Calculations on keatite (SiO2) (space group P43212) with r2SCAN+rVV10 yield an atomic volume of 13.1 Å³/atom. Experimentally, SiO2 (P43212) has a volume of 13.34 Å³/atom (diffraction).
With DFT (r2SCAN), we obtain for Sc₆Pd₅Al (space group Cmmm) an average Bader volume of Sc of 11.2 Å³, an average Bader volume of Pd of 26.0 Å³ and an average Bader volume of Al of 21.5 Å³.
Calculations on CaAsP (space group C2) with hybrid DFT (HSE06) yield a computed minimum direct band gap of 1.25 eV and a computed Eg^SOC of 0.98 eV.
Calculations on Sb substituting for Se (site 4 of 5) in Sn4Ge4S3Se5 (space group Pm) (1 in 10) with r2SCAN+rVV10 yield a ΔE_sub of 1.83 eV.